First-principles data

* PtI2Br [C2/c], -2% biaxial strain in the (001) plane: HSE06 hybrid DFT calculated min. direct gap 1.054 eV
* MgZn4Se4Te [Imm2], -3.6% biaxial strain in the (001) plane, other dimensions held: HSE06 hybrid DFT calculated min. direct gap 2.415 eV
* half-Heusler VFeSb, +1.5% uniaxial strain along [001], other dimensions held: r2SCAN meta-GGA calculated min. direct gap 1.178 eV
* zinc-blende ZnS, +3% shear strain between [110] and [001]: TPSSh calculated min. direct gap 2.978 eV; vs lab value: unstrained ZnS (zincblende, F-43m): band gap 3.8 eV (direct)
* chalcopyrite-type ZnSiP2, -2.4% biaxial strain in the (110) plane: GLLB-SC calculated min. direct gap 1.758 eV; vs lab value: unstrained ZnSiP2 (I-42d): smallest direct gap 2.96 eV (298 K)
* ZrTeSe4 [P2/m], sheet, 1 layer: DFT-LDA calculated min. direct gap 1.010 eV
* CuGa5Te8 [P-42m, No. 111]: HSE06 hybrid DFT calculated min. direct gap 1.090 eV
* Lu2BiSbO6 [R3, No. 146], -0.5% biaxial strain in the (0001) plane: HSE06 hybrid DFT calculated min. direct gap 4.137 eV
* ordered CaHg0.5Zn0.5Se2 [R3m, No. 160]: DFT-LDA calculated min. direct gap 0.767 eV
* ordered In0.75Ga0.125Al0.125N [P3m1, No. 156], +2.4% biaxial strain in the (0001) plane: rSCAN calculated min. direct gap 0.589 eV
* MgBeCd4Se2Te4 [C2, No. 5], +2% uniaxial strain along [010], other dimensions held: PBE0 calculated min. direct gap 2.289 eV
* MgHgZnS3 [Imm2, No. 44], (010) surface plane, 8.0 Å film: HSE12s calculated min. direct gap 2.584 eV
* Rb2HfCl4Br2 [C2/m]: HSE06 hybrid DFT calculated min. direct gap 4.983 eV
* MnGaSi [Pnma, No. 62]: HSEsol calculated min. direct gap 1.952 eV
* LiZn2ScSe4 [I-42m], at 1.5 GPa: PBEsol0 calculated min. direct gap 3.985 eV
* ordered Sn0.25Si0.75 [R-3m, No. 166], +3% biaxial strain in the (0001) plane, other dimensions held: HSE12s calculated min. direct gap 0.551 eV, E_strain 24.41 meV atom⁻¹, direction-averaged in-plane stress σ_ip (positive for tension) 5.215 GPa
* C10H8BrN3O2 [P21/m], -2% biaxial strain in the (001) plane: evGW@r2SCAN calculated min. direct gap 5.561 eV
* hexagonal LiO [P63/mmc], +1.5% uniaxial strain along [1-100], other dimensions held: DD-r2SCANH calculated min. direct gap 6.626 eV, median optical transition energy E_med 15.08 eV; vs lab value: unstrained LiO (P63/mmc): optical gap 3.0 eV (powder, 295 K, UV/Vis diffuse reflectance)
* GePbN2O [Cm, No. 8]: r2SCAN meta-GGA calculated min. direct gap 1.275 eV
* GaAlN2 [Cm]: DFT-LDA calculated min. direct gap 3.079 eV
* In3GaSe3S [R3m], at 1 GPa: DFT-LDA calculated min. direct gap 0.232 eV
* Sr2SnO4 [P42/ncm, No. 138]: r2SCAN meta-GGA calculated min. direct gap 3.572 eV; vs lab value: Sr2SnO4 (Cmce): optical gap 4.6 eV (roughly, at an unstated temperature, by optical absorption)
* Ba3Se2Te [P-3m1, No. 164]: B3LYP+SOC calculated min. direct gap 2.992 eV
* SnZrCl6 [R-3, No. 148]: r2SCAN meta-GGA calculated min. direct gap 2.614 eV
* CaBiBO4 [C2/m]: DFT (PBEsol) (remark: doubtful: two programs disagree under PBEsol) calculated min. direct gap 3.384 eV
* Rb2CaSn2Se4 [C2/m, No. 12], (010) surface plane, 8.3 Å film: HSE12 calculated min. direct gap 1.961 eV
* KCuI2 [I-42d, No. 122]: HSE06 hybrid DFT calculated min. direct gap 2.828 eV
* ordered ZnSe0.25Te0.75 [P-4m2, No. 115]: HSE06 hybrid DFT calculated min. direct gap 2.105 eV
* Rb2ScInI4Br2 [P-1]: DFT (PBEsol) calculated min. direct gap 1.819 eV
* CCl2F2 [Fdd2, No. 43], at 3 GPa: B1WC calculated min. direct gap 7.333 eV
* GaAlNAs [Cc, No. 9]: evGW0@r2SCAN calculated min. direct gap 2.169 eV
* AlB2N3 [Imm2, No. 44]: HSEsol calculated min. direct gap 4.642 eV